Within PBEsol, Ta7Mo (space group Cmmm) (-1.6% biaxial strain in the (010) plane) (remark: without LO-TO splitting) is found to have a highest optical phonon frequency at Γ of 208 1/cm.

Zn5CdS2Se4 (space group No. 1) was studied in MACE-MPA-0 (machine-learned potential) (remark: without LO-TO splitting), where its highest optical phonon frequency at Γ equals 284 1/cm.

potassium arsenide (space group No. 194) was studied in PET-OMAD-S (machine-learned potential) (remark: without LO-TO splitting), where its highest optical phonon frequency at Γ equals 137 1/cm.

Within r2SCAN, RbBe2P3O10 (space group No. 15) (remark: without LO-TO splitting) is found to have a highest optical phonon frequency at Γ of 1289 1/cm.

Within PBEsol, SrPtZn (space group No. 194) (in the BaPtZn lattice) (remark: without LO-TO splitting) is found to have a highest optical phonon frequency at Γ of 178 1/cm.

Bi2Ge2O7 (space group No. 12) was studied in MACE-MPA-0 (machine-learned potential) (remark: without LO-TO splitting), where its highest optical phonon frequency at Γ equals 834 1/cm.

CoIr3Sb4Se4 (space group No. 146) (in the CoIr3Sb4Te4 lattice) was studied in HSE06 (remark: without LO-TO splitting), where its highest optical phonon frequency at Γ equals 227 1/cm.

Within MACE-MPA-0 (machine-learned potential), Tl2CdGeO4 (space group No. 82) (remark: without LO-TO splitting) is found to have a highest optical phonon frequency at Γ of 688 1/cm.

ordered Sc0.4Al0.6N (space group No. 44) was studied in PBEsol (remark: without LO-TO splitting), where its highest optical phonon frequency at Γ equals 745 1/cm.

Within PET-MAD-S 1.6 (machine-learned potential), V5AgC2 (space group No. 71) (remark: without LO-TO splitting) is found to have a highest optical phonon frequency at Γ of 667 1/cm.

Within PBEsol, Ti4CoGa3 (space group No. 123) (remark: without LO-TO splitting) is found to have a highest optical phonon frequency at Γ of 281 1/cm.

Within MACE-MPA-0 (machine-learned potential), BaV2As2O11 (space group No. 166) (remark: without LO-TO splitting) is found to have a highest optical phonon frequency at Γ of 934 1/cm.

BeMn2Se2Te (space group No. 156) was studied in PBEsol (remark: not the ground state; without LO-TO splitting), where its highest optical phonon frequency at Γ equals 497 1/cm.

Within r2SCAN, Ta3In (space group No. 123) (remark: without LO-TO splitting) is found to have a highest optical phonon frequency at Γ of 184 1/cm.

Within PBEsol, Rb2CdO2 (space group No. 139) (remark: without LO-TO splitting) is found to have a highest optical phonon frequency at Γ of 630 1/cm.

Within r2SCAN, cesium hafnium bromide (space group No. 164) (remark: without LO-TO splitting) is found to have a highest optical phonon frequency at Γ of 200 1/cm.

FeCo9Pd2 (space group No. 156) was studied in r2SCAN (remark: without LO-TO splitting), where its highest optical phonon frequency at Γ equals 307 1/cm.

Within PET-MAD-S 1.6 (machine-learned potential), cubic indium nitride (remark: without LO-TO splitting) is found to have a highest optical phonon frequency at Γ of 458 1/cm. Measurements on InN (F-43m) find a highest zone-centre phonon of 457 cm⁻¹ (film, Raman scattering).

RhCo5 (space group No. 123) was studied in SevenNet-l3i5 (machine-learned potential) (remark: without LO-TO splitting), where its highest optical phonon frequency at Γ equals 242 1/cm.

Within PBEsol, BeCdZn2Se4 (space group No. 160) (in the BeCdZn2S4 lattice) (remark: without LO-TO splitting) is found to have a highest optical phonon frequency at Γ of 598 1/cm.

Within r2SCAN+rVV10, BiSb7Te12 (space group C2/m) (remark: without LO-TO splitting) is found to have a highest optical phonon frequency at Γ of 170 1/cm.

Within r2SCAN, GaAlB2N4 (space group No. 38) (biaxially strained by -2.25% in the (001) plane, cell otherwise fixed) (remark: without LO-TO splitting) is found to have a highest optical phonon frequency at Γ of 995 1/cm.

Within PET-OMAD-S (machine-learned potential), Ag5Zn4Al (space group No. 123) (remark: without LO-TO splitting) is found to have a highest optical phonon frequency at Γ of 238 1/cm.

Within r2SCAN, ScGaAl2N4 (space group No. 65) (12 GPa) (remark: without LO-TO splitting) is found to have a highest optical phonon frequency at Γ of 806 1/cm.

Within MACE-MPA-0 (machine-learned potential), MoCu3Te4 (space group No. 215) (remark: without LO-TO splitting) is found to have a highest optical phonon frequency at Γ of 230 1/cm.

Within vdW-DF3-opt2, CsAgTe (space group P-6m2) (remark: without LO-TO splitting) is found to have a highest optical phonon frequency at Γ of 136 1/cm.

CsK4CuO2Se (space group P4/mmm) was studied in r2SCAN+D3(BJ)-ATM (remark: without LO-TO splitting), where its highest optical phonon frequency at Γ equals 643 1/cm.

Within HSEsol, YPt3P (space group No. 99) (under biaxial strain of -2% in the (001) plane) (remark: without LO-TO splitting) is found to have a highest optical phonon frequency at Γ of 473 1/cm.

Li3Tl (space group Fm-3m) (at 3 GPa) was studied in BEEF-vdW (remark: doubtful: the result may have an error that comes from the set-up or the analysis; without LO-TO splitting), where its highest optical phonon frequency at Γ equals 443 1/cm.

Within r2SCAN, GdTa7O19 (space group No. 188) (remark: without LO-TO splitting) is found to have a highest optical phonon frequency at Γ of 991 1/cm.

Within PBEsol, CrPd2Ag (space group No. 123) (remark: without LO-TO splitting) is found to have a highest optical phonon frequency at Γ of 224 1/cm.

Within HSE06, Ba2IrNiO6 (space group Fm-3m) (+2% biaxial strain in the (001) plane) (remark: without LO-TO splitting) is found to have a highest optical phonon frequency at Γ of 754 1/cm.